1. La3LuSe6 [Pnnm], on the r2SCAN+rVV10 structure: B3LYP calculated smallest direct gap 1.54 eV [experimental value: band gap = 1.26 eV (powder, diffuse reflectance)]
2. In2CuPS2 [No. 119], Cu_In defect: r2SCAN with HSE06 band edges (remark: further charges may be stable) (-2/-1) level relative to the valence band maximum 0.34 eV, (-2/-1) level's depth below the conduction band minimum 0.63 eV